PET-MAD-S 1.6 (machine-learned potential) gives orthorhombic V2ScN3 in Immm (remark: without LO-TO splitting) a highest zone-center phonon of 618 cm⁻¹.
r²SCAN gives Ca6ZrO8 in Fm-3m (at 300 K) a lattice thermal conductivity of 7.5 W/(m K), an isotopically pure lattice thermal conductivity of 7.6 W/(m K), a lattice thermal conductivity in 100 nm grains of 4.6 W/(m K), a lattice thermal diffusivity of 3.2 mm²/s, an isochoric heat capacity of 2.35 MJ/(m³ K) and a heat capacity weighted anharmonic linewidth percent of frequency of 1.9.
r²SCAN gives tetragonal Ga3Au4La2Si in P-4m2 an electrons per atom (filled shells, La 5d) of 2.2, a band centre from the Fermi level (filled shells, La 5d) of -2.52 eV, an electrons per atom (filled shells, La 4f) of 0.2, a band centre from the Fermi level (filled shells, La 4f) of -1.95 eV, an electrons per atom (filled shells, Au 5d) of 9.5 and a band centre from the Fermi level (filled shells, Au 5d) of -5.29 eV.
r²SCAN with HSE06 band edges predicts that K substituting for C in 4H-silicon carbide (Wyckoff position 2b at (1/3, 2/3, 0.44)) (remark: further charges may be stable) has a transition level above valence band (+3/+2) of 1.03 eV, a transition level below conduction band (+3/+2) of 2.12 eV, a transition level above valence band (+2/+1) of 1.57 eV, a transition level below conduction band (+2/+1) of 1.57 eV, a transition level above valence band (+1/0) of 2.29 eV and a transition level below conduction band (+1/0) of 0.85 eV.
r²SCAN gives tetragonal Ir2WNb in P4/mmm a mean Bader charge (Nb) of 1.35 e, a mean Bader charge (W) of 0.74 e and a mean Bader charge (Ir) of -1.04 e.
GGA-PBEsol gives monoclinic NiCo4Rh3 in Pm a magnetic moment of 1.15 μB per atom.
When unstrained HgSe (F-43m) is measured, the highest zone-centre phonon is 133 cm⁻¹ (90 K, Raman scattering). r²SCAN gives zinc-blende mercury selenide in F-43m (under biaxial strain of -3% in the (111) plane) (remark: without LO-TO splitting) a highest zone-center phonon of 131 cm⁻¹.
PBEsol+DMFT at 600 K gives monoclinic VIrO5 in C2/c a magnetic ions' share of the states at the poorer edge of the gap by DMFT, taken as 0 if there is no gap or a wide band sets it of 0.00 %.
r²SCAN+rVV10 predicts that monoclinic Ra2P2S6 in P21/c has an electron effective mass of 1.00 electron masses.
r²SCAN gives monoclinic ZnBeTe2 in Pm (50% unlike-species pairs, Pm ordering) a formation energy of -0.49 eV per atom.
r²SCAN, harmonic predicts that orthorhombic Sc7ZrV7O32C in Fmm2 has a lowest optical phonon at Γ (negative if imaginary) by r2SCAN of 93 cm⁻¹, a highest phonon at Γ without the LO shift by r2SCAN of 1017 cm⁻¹, a lowest phonon among the waves that double the cell (negative if imaginary) by r2SCAN of 61 cm⁻¹, a most imaginary phonon (negative, or 0 if there is none) by r2SCAN of 0 cm⁻¹, a top of the phonon spectrum by r2SCAN of 1044 cm⁻¹ and a mean phonon frequency by r2SCAN of 419 cm⁻¹.
r²SCAN gives Ca4NiZn3 in Pmm2 a resistivity times mean free path along worst axis of 26.7 ×10⁻¹⁶ Ω m².
r²SCAN gives orthorhombic Ti3CSb in Cmcm a plasma frequency of 2.90 eV, a rms Fermi velocity of 2.93 ×10⁵ m/s, a resistivity times mean free path of 18.2 ×10⁻¹⁶ Ω m², a lowest plasma frequency of 2.21 eV, a highest plasma frequency of 3.51 eV and a resistivity times mean free path along best axis of 12.6 ×10⁻¹⁶ Ω m².
r²SCAN gives tetragonal Mn2AcSi2 in I4/mmm a largest atomic moment of 3.62 μB, a magnetisation of 0.00 T, a size of the spin polarisation at Fermi level of 0.00 % and a lead of parallel spins over the best other order of -139 meV per magnetic atom.
rVV10 gives trigonal nickel perrhenate in P-3m1 a hole mass (harmonic mean over directions) of 3.402 m_e and a largest spin moment on one atom of 1.622 μB.
r²SCAN predicts that rhombohedral Y3DyLi4S8 in R-3m has a field gradient Vzz (Y) of 1.02 ×10²¹ V/m² and a field gradient's asymmetry (Y) of 0.02.